Calculated properties

arsenolamprite (As)
functional: HSE06
calculated VBM–CBM gap: 0.3 eV
measured: band gap 0.29 eV (quoted from a scanning tunnelling study)

Nb2OsPtSn2 in I-42d
functional: r2SCAN
ΔE$_{hull}$: 0.0 meV/atom
energy of cohesion: 6.02 eV atom⁻¹
density: 11.11 g/cm³
DFT+SOC formation energy: -0.484 eV atom⁻¹

tetragonal RbIn$_{8}$As$_{7}$Te$_{2}$ in P$\bar{4}$m2, No. 115, (001) facet
functional: r2SCAN
remark: may be polar
surface energy σ: 0.7 J/m2

Sr3CoNbO7 in I41cd
functional: r²SCAN+U
shortest Co–O distance: 1.86 Å
shortest Nb–O distance: 1.89 Å
shortest Sr–O distance: 2.34 Å